crystal; space group; case; lab value; functional; electronic heat capacity coefficient γ [mJ/(mol K²)]
tetragonal PtCo; I41/amd; -; -; PBEsol+DMFT; 29.14
Ru4Zn2AlGe; P4/mmm; -; -; PBEsol+DMFT; 23.728
monoclinic PtCoReV; P2/m; -; -; PBEsol+DMFT; 10.728
trigonal Ni2Pd; P-3m1; under biaxial strain of +1.5% in the (0001) plane, other dimensions fixed; -; PBEsol+DMFT; 86.10
AlB2-type TiB2; -; -0.75% strain applied along the [11-20] axis; unstrained TiB2 (P6/mmm): Sommerfeld coefficient 1.401 mJ/(mol K²); PBEsol+DMFT; 1.107
hexagonal InNi3; P63/mmc; at p = 16 GPa; InNi3 (P63/mmc): Sommerfeld coefficient 51.6 mJ/(mol K²) (with the phonons' share taken from Ni₃Sn, at a low temperature, from the heat capacity, on a sintered polycrystal); PBEsol+DMFT; 23.120
tetragonal NiRu2Ti; P4/mmm; -; -; PBEsol+DMFT; 11.996
WIrNi4; F-43m; -; -; PBEsol+DMFT; 25.224
orthorhombic NiP; Pnma; in the RuP lattice; -; PBEsol+DMFT; 3.216
tetragonal PdMn3Ti4; P4/mmm; -; -; PBEsol+DMFT; 28.400
LaPdGeN; P4/nmm; -; -; PBEsol+DMFT; 3.940
orthorhombic PdZrSi; Pnma; -; -; PBEsol+DMFT; 0.510
monoclinic Ni2Pd2Ca3SrAs8; Cm; -; -; PBEsol+DMFT; 14.32
monoclinic Fe3Si4; C2/m; -; -; PBEsol+DMFT; 23.681
YLuNi4Sb2; P-3m1; 2 + 2 superlattice; -; PBEsol+DMFT; 22.760
monoclinic GaFeSi; C2/m; -; -; PBEsol+DMFT; 8.652
tetragonal ZnNi9As2; P4/mmm; -; -; PBEsol+DMFT; 31.12
orthorhombic NiS2(100) surface; Pnnm; 9.0 Å thick film; -; PBEsol+DMFT; 11.448
tetragonal PdCo3; I4/mmm; -; -; PBEsol+DMFT; 145.52
tetragonal Al2CoIr2ReTi2; P-4m2; -; -; PBEsol+DMFT; 5.008
orthorhombic GaAgPdPt; Cmm2; -; -; PBEsol+DMFT; 2.420
SbRh3; Pm-3m; -; -; PBEsol+DMFT; 4.512
cubic InPdPtSc; F-43m; -1.2% biaxial strain parallel to (111); -; PBEsol+DMFT; 4.408
tetragonal Sn3FeCa(100) surface; I4mm; 7.1 Å thick film; -; PBEsol+DMFT; 40.400
cubic RuW; Pm-3m; in the TiRu lattice; -; PBEsol+DMFT; 13.406
tetragonal Zn3Pd2Nb; P4mm; -; -; PBEsol+DMFT; 8.022
cubic NiW7; Im-3m; -; -; PBEsol+DMFT; 10.680
tetragonal Al2Co3Nb; P4/mmm; -; -; PBEsol+DMFT; 9.192
hexagonal GaFe2C; P-6m2; under biaxial strain of -3% in the (10-10) plane, other dimensions fixed; -; PBEsol+DMFT; 25.776
tetragonal VZrGe; I4/mmm; -; -; PBEsol+DMFT; 5.100
BaSrNiSbO6; F-43m; +2% biaxial strain in the (001) plane, other dimensions held; -; PBEsol+DMFT; 12.50
tetragonal Co4YBaP4; P4/mmm; at p = 3 GPa; -; PBEsol+DMFT; 25.90